Computed values

With HSE06 hybrid DFT, we obtain for Ag1 Cu1 S1 in Pnma a calculated smallest direct band-gap energy E_g,dir of 1.22 eV. Experimentally, Ag1 Cu1 S1 (room-temperature orthorhombic (beta), Cmc21) has a band gap of 0.9 eV (optical diffuse reflectance).
With r2SCAN meta-GGA, we obtain for B1 O4 Sb1 in I4_1/amd a total magnetic moment per atom of 0.00 Bohr magnetons per atom.
With LAK, we obtain for Na1 P2 Rb1 Zn2 in P-3m1 a total magnetic moment per atom of 0.00 Bohr magnetons per atom.
Calculations on Fe2 O3 in Imm2 with GGA-PBE yield a highest magnetic moment on any atom of 3.09 Bohr magnetons, a saturation magnetization of 0.00 T and an energy of the lowest non-ferromagnetic order relative to the ferromagnetic state of -696 meV per magnetic atom. Measurements on Fe2 O3 (α, corundum, R-3c) find an ordered moment of 5 μB (for Fe). Measurements on Fe2 O3 (γ (maghemite)) find a saturation magnetisation of 0.503 T (0 K).
With r2SCAN+rVV10, we obtain for Ta3Au7Cd6 in P4/mmm an enthalpy of formation of -0.18 eV/atom.
With r2SCAN meta-GGA, we obtain for As1 Ga1 O4 in C222_1 a crystallographic density D_x of 3.90 g/cm^3, a ΔE vs. competing phases of 13 meV/atom and a cohesion energy of 4.48 eV/atom. In the lab, As1 Ga1 O4 (hexagonal, P3121) shows a density of 4.2 g/cm³ (calculated from X-ray cell).
With r2SCAN+rVV10, we obtain for Cd1 Hg2 Se3 in Imm2 a mean atomic volume of 28.8 Å^3/atom.
Calculations on B1 C2 Pd2 in I4/mmm with GGA-PBEsol (remark: without LO-TO splitting) yield a top zone-centre optical mode of 1541 cm-1.
With vdW-DF-cx, we obtain for zinc-blende CdSe in F-43m (+1.6% (001) biaxial strain, out-of-plane dimension fixed) a strain energy E_s of 4.020 meV/atom and an average in-plane normal stress (+ tensile, − compressive) of 1.586 GPa.
Calculations on Eu1 N5 Ta4 in P6_3/mmc with r2SCAN meta-GGA yield a highest magnetic moment on any atom of 6.46 Bohr magnetons, a saturation magnetization of 0.00 T, a magnitude of the spin polarization at the Fermi level of 0.0 % and an energy of the lowest non-ferromagnetic order relative to the ferromagnetic state of 0.0 meV per magnetic atom.
With PBE+D3, we obtain for KLi3Br4 in Pm-3m a harmonic mean of the directional hole effective masses of 0.982 m_0, a polycrystalline shear modulus in the Voigt-Reuss-Hill approximation of 13.72 GPa, a Hill-averaged Young's modulus of 34.46 GPa, a frequency of the highest optical mode at Γ in the computed cell of 242.9 cm-1, a Hill-averaged Poisson ratio of 0.256 and an aggregate compressional wave velocity V_P of 3.663 km/s.
Calculations on Al3 Cr5 O12 in R3 with r2SCAN+U yield a bulk modulus of 242 GPa.
Calculations on Mn3 O8 Zn2 in R-3m with r2SCAN meta-GGA yield a crystallographic density D_x of 5.23 g/cm^3 and a cohesion energy of 4.56 eV/atom. In the lab, Mn3 O8 Zn2 (ordered spinel) shows a density of 5.06 g/cm³ (X-ray density).
With GGA-PBEsol, we obtain for Rb in Im-3m (P = 6 GPa) (remark: doubtful) a mean linear thermal expansivity at 300 K of 5.030 10⁻⁶/K and a Grüneisen coefficient at a temperature of 300 K of 0.303. As measured, Rb (Im-3m) at ambient pressure has a linear thermal expansion coefficient of 90 10⁻⁶/K (295 K) and a Grüneisen parameter of 1.48 (298 K, from expansion, compressibility and heat capacity).
With HSE06 hybrid DFT, we obtain for Cs3 F2 O6 Tl1 V2 in P-3m1 a calculated smallest direct band-gap energy E_g,dir of 4.65 eV.
Calculations on As3 O2 P1 S4 in P2_1/m with r2SCAN+D4 yield a calculated electronic band gap of 2.68 eV.